First-principles data

Within r2SCAN+U, CoTeO3 in Pnma, No. 62 is found to have a mean spins with what they induce (Co) of 3 μB.
Within r2SCAN+D3(BJ), BiRhCl6 in C2, No. 5 (remark: doubtful) is found to have a hole mass (harmonic mean over directions) of 2.659 m_e.
CsOsF6 in R-3m, No. 166 was studied in DFT (PBEsol) (remark: doubtful), where its electron effective mass equals 5.19 electron masses.
Within r2SCAN+U+rVV10, Cs2WBr4F2 in C2/m, No. 12 is found to have a calculated band gap of 1.94 eV.
Within G0W0+BSE, SrPtO3 in P6322 (on the lattice of CaPtO3) is found to have an energy of the lowest bright exciton of 3.927 eV and a refractive index at 589 nm with excitons of 2.224.
MgNb2O4 in Pnnm, No. 58 was studied in G0W0 from r2SCAN (with r2SCAN's spin-orbit coupling added), where its calculated least direct gap by G0W0 with spin-orbit coupling equals 2.27 eV and its calculated excess of the least direct gap over the band gap by G0W0 with spin-orbit coupling equals 0.05 eV.
W5Mo in Cmmm was studied in r2SCAN+rVV10, where its Young's modulus equals 410 GPa.
The (100) surface plane of Hf2TiNbN4 in I-4m2, No. 119 (11.0 Å film) was studied in r2SCAN+SOC, where its work function equals 2.49 eV.
Ag2Zn3 in C2/m was studied in r2SCAN meta-GGA, where its elastic constant (C44) equals 57.4 GPa, its elastic constant (C55) equals 47.1 GPa, its elastic constant (C66) equals 64.4 GPa, its elastic constant (C15) equals 26.1 GPa, its elastic constant (C25) equals 5.1 GPa and its elastic constant (C35) equals -30.7 GPa.
SrPb2Bi in P4/mmm (-0.8% biaxial strain in the (110) plane) was studied in DFT (PBEsol), where its lowest optical phonon at the zone centre (negative if imaginary) equals 39.12 cm⁻¹.
Within r2SCAN+rVV10, C6H12Cl2MnN4O2 in P2_1/c, No. 14 is found to have an electron mass (along b) of 9.6 m_e and an electron mass (along a) of 12 m_e.
Sr6CoRu2O12 in C2/m was studied in r2SCAN+U, where its shear modulus equals 65.9 GPa, its Young's modulus equals 168 GPa, its Poisson ratio equals 0.28, its density equals 5.62 g/cm³, its hydrostatic bulk modulus equals 125 GPa and its universal anisotropy index equals 0.02.
CrNbHfN3 in Imm2 was studied in WC, where its calculated band gap equals 0.00 eV.
Within DFT (PBEsol), Ti4Mg3 in P6/mmm, No. 191 is found to have a density of states within about 0.2 eV of the Fermi level of 1.472 states/eV per atom, a shear modulus (Hill average) of 27.94 GPa, a Young's modulus (Hill average) of 74.94 GPa, an elastic constant C11 of 124.5 GPa, an elastic constant C12 of 63.56 GPa and an elastic constant C13 of 47.47 GPa.
CsCl-type HfCo was studied in r2SCAN0, where its spin moment of Hf equals 0.35 μB and its spin moment of Co equals 1.84 μB.
ZrOs3B2 in P6/mmm, No. 191 was studied in r2SCAN meta-GGA, where its bulk modulus equals 305 GPa.
CaMgIr2Ga2 in P-3m1, No. 164 was studied in r2SCAN meta-GGA, where its shear modulus equals 47.5 GPa, its Young's modulus equals 121 GPa, its Poisson ratio equals 0.27, its density equals 8.92 g/cm³, its hydrostatic bulk modulus equals 81.1 GPa and its universal anisotropy index equals 1.4.
Within r2SCAN+U+rVV10, Fe2PdBr6Cl2 in P-3 is found to have a calculated least direct gap of 1.55 eV.
Within r2SCAN meta-GGA, the (110) surface of TaRuO4 in I41md (9.6 Å film) is found to have a surface energy of 1.52 J/m².
C4H2ClF6N3O in P-1, No. 2 was studied in r2SCAN+rVV10, where its energy above hull equals 298 meV/atom, its cohesive energy equals 4.36 eV/atom and its density equals 2.13 g/cm³.
CrFe2ScN in P4/mmm, No. 123 (on the lattice of MoFe2ScN) was studied in HSE06 hybrid DFT, where its calculated band gap equals 0.00 eV.
NbTi2C2 in R-3m was studied in DFT-LDA, where its density of states within about 0.2 eV of the Fermi level equals 0.729 states/eV per atom.
Within r2SCAN meta-GGA, Al2SiO5 in Pnnm (at 300 K) is found to have a lattice thermal conductivity of 11 W/(m K), an isotopically pure lattice thermal conductivity of 11 W/(m K), a lattice thermal conductivity in 100 nm grains of 6.8 W/(m K), a lattice thermal diffusivity of 4.7 mm²/s, an isochoric heat capacity of 2.38 MJ/(m³ K) and a heat capacity weighted anharmonic linewidth percent of frequency of 1.8. In the lab, it shows a thermal conductivity of 6.57 W/(m K) (polycrystal, 303 K, steady-state).
Sr in Im-3m, No. 229 was studied in WC, where its density of states within about 0.2 eV of the Fermi level equals 1.397 states/eV per atom and its mean Fermi velocity equals 2.581 10⁵ m/s.
LaY2Ru in Cmcm was studied in r2SCAN meta-GGA, where its shear modulus equals 19.1 GPa, its Young's modulus equals 50.1 GPa, its Poisson ratio equals 0.31, its density equals 6.04 g/cm³, its hydrostatic bulk modulus equals 42.4 GPa and its universal anisotropy index equals 0.63.
Mg2Pt9In in P4/mmm was studied in r2SCAN meta-GGA, where its resistivity times mean free path along worst axis equals 14.0 ×10⁻¹⁶ Ω m².
Within r2SCAN meta-GGA, the (1-10) surface of LaBN2 in P-1 is found to have a surface energy of 1.07 J/m².
CuAl2AsSe2 in I-4m2, No. 119 was studied in r2SCAN meta-GGA, where its density equals 4.41 g/cm³, its energy above competing phases equals 13 meV/atom and its cohesive energy equals 3.87 eV/atom.
Within r2SCAN+rVV10 with HSE06 band edges, Pnnm RuSb2(010) on P-3m1 BaMg2As2(10-11) is found to have a valence offset (film less substrate) of 0.25 eV and a conduction offset (film less substrate) of -0.81 eV.
Within r2SCAN+rVV10, amorphous Zr0.5Bi0.3Pb0.2O1.65 (remark: a learned potential made the glass) is found to have an electronic dielectric constant of 4.72 and a static dielectric constant of 25.0.
Within r2SCAN+rVV10, Cu(111) covered by ZrH2(101) is found to have a work of separation of 2.52 J/m², a shortest distance across of 1.88 Å and a contact potential of -1.05 eV.
GaPuCl5 in C2/c was studied in HSE06 hybrid DFT, where its calculated least direct gap equals 0.87 eV.